DFT results

r2SCAN+rVV10 gives RbInSb2 in I-42d a calculated bandgap energy of 0.95 eV. r2SCAN+rVV10 predicts that TlAgSe in P213 has a volume of 26.6 Å^3/atom. When TlAgSe (Pnma) is measured, the volume is 25.11 Å³/atom (diffraction). PBE predicts that InGaN2 in P-4m2 (-2.4% uniaxial strain along [001]) has a calculated minimum direct band gap of 0.428 eV. In the lab, In0.5Ga0.5N (alloy, wurtzite, P63mc) shows a band gap of 1.75 eV (film, 295 K, optical absorption). HSE06+D3 gives BeGa2Se4 in P-42m a ΔEf of -0.77 eV per atom. r²SCAN predicts that Hg6Sb2OF12 in P1 has a total magnetic moment per atom of 0.00 Bohr magnetons per atom. r2SCAN+rVV10 predicts that CsNaCdSe2 in I-4m2 has a D_calc of 4.72 g/cm3, an energy above the convex hull of competing phases of -4 meV per atom and an E_coh per atom of 2.89 eV per atom. r²SCAN gives rock-salt TiN in Fm-3m (remark: without LO-TO splitting) an ω_max(Γ) of 523 cm-1. r2SCAN+U predicts that VMoCl6 in R-3, rhombohedral has a max. atomic moment of 2.18 μB, a saturation magnetisation μ_0M_s of 0.33 T and a lowest energy among non-FM spin configurations, referenced to FM of 7.9 meV per magnetic atom. a learned potential, on a structure that the potential relaxed and DFT didn't predicts that TaNi2Pt2 in C2/m, monoclinic has a MLIP-relaxed volume (no DFT relaxation) of 13.64 Å^3/atom, a MLIP formation energy (MLIP-relaxed structure, no DFT relaxation) of -0.462 eV per atom and a ML-potential decomposition energy (negative if stable, structure relaxed by the potential and not by DFT) of 80 meV per atom. r²SCAN predicts that La2SbS5Br in Pnma, orthorhombic has a D_calc of 4.77 g/cm3, an energy above the convex hull of competing phases of -5 meV per atom and an E_coh per atom of 4.58 eV per atom. PBEsol+D3(BJ) predicts that GaBPSb in P3m1, trigonal ((0001) plane strained biaxially by +2%) has a direction-averaged hole mass mh (harmonic mean) of 0.226 m_e. optB86b-vdW gives monoclinic aluminum niobate in C2/m, monoclinic a total magnetic moment per atom of 0.00 Bohr magnetons per atom. PBEsol gives Li4HCl3 in Pm-3m, cubic a direction-averaged hole mass mh (harmonic mean) of 1.471 m_e, a G_VRH of 25.29 GPa, a Young's modulus E in the Hill approximation of 61.04 GPa, a maximum phonon frequency at Γ (simulation cell) of 529.4 cm-1, a Poisson's ratio (Voigt–Reuss–Hill average) of 0.207 and a longitudinal wave velocity of the polycrystalline aggregate of 6.033 km/s. r²SCAN gives EuBeGe in P63/mmc a ΔEf of -0.55 eV per atom. LDA against the same mixture gives Ca2Pd8As in P4/mmm, tetragonal (compare: mixture) a ΔE_LDA vs. competing-phase mixture of 32 meV per atom. PBE gives TiAg in P4/nmm, tetragonal a density of states within about 0.2 eV of the Fermi energy of 0.595 states/eV per atom and a mean Fermi speed of 4.014 10⁵ m/s.